According to r2SCAN meta-GGA, Mg2YSi2 (001) [#123] has an E_surf of 1.11 J/m2.
At the r2SCAN+U level, MoWF6 [#123] shows a density of 4.67 g/cm3 and a formation energy with respect to competing phases of 13 meV per atom.
At the GGA-PBE level, Ti2Cu [I4/mmm] shows a magnetization M of 0.00 Bohr magnetons per atom.
At the MACE-MPA-0 (machine-learned potential) level, LaAl2Ge2 [P-3m1] shows a V/N of 22.7 A^3/atom. As measured, LaAl2Ge2 (P-3m1) has a volume of 22.43 Å³/atom (diffraction).